Calculated properties

Task: estimate the HSE12s+SOC result for tetragonal TiAuIn2 (P4/mmm) (uniaxial strain ∥ [001]: -1.2%) (remark: without LO-TO splitting).
Answer: highest optical phonon frequency at Γ 239 cm-1

Task: estimate the PBEsol result for tetragonal LaFeSb2 (P4/nmm) (remark: not the ground state; doubtful; without LO-TO splitting).
Answer: highest optical phonon frequency at Γ 251 cm-1

Q: What does r2SCAN give for In4Al3P6Sb (Cm) (+3% shear strain between [001] and [010]) (remark: without LO-TO splitting)?
A: The highest optical phonon frequency at Γ is 430 cm-1.

Q: What does r2SCAN+rVV10 give for orthorhombic Ba3Sn2O7 (Cmmm) (remark: without LO-TO splitting)?
A: The highest optical phonon frequency at Γ is 704 cm-1.

Task: estimate the r2SCAN result for hexagonal BaZrGe3O9 (P-6c2) (remark: without LO-TO splitting).
Answer: highest optical phonon frequency at Γ 922 cm-1
Experiment gives BaZrGe3O9 (P-6c2) a highest zone-centre phonon of 908 cm⁻¹ (powder, Raman).

Q: What does r2SCAN give for FrCs2I2Br (Cm) (remark: without LO-TO splitting)?
A: The highest optical phonon frequency at Γ is 80 cm-1.

Q: What does r2SCAN+U give for CoF3 (P4/mbm) (remark: has imaginary modes; without LO-TO splitting)?
A: The highest optical phonon frequency at Γ is 630 cm-1.

Task: estimate the PET-OMAD-S (machine-learned potential) result for tetragonal Mg3Pt2Au (P4/mmm) ((110) in-plane biaxial strain of +1.5%) (remark: without LO-TO splitting).
Answer: highest optical phonon frequency at Γ 301 cm-1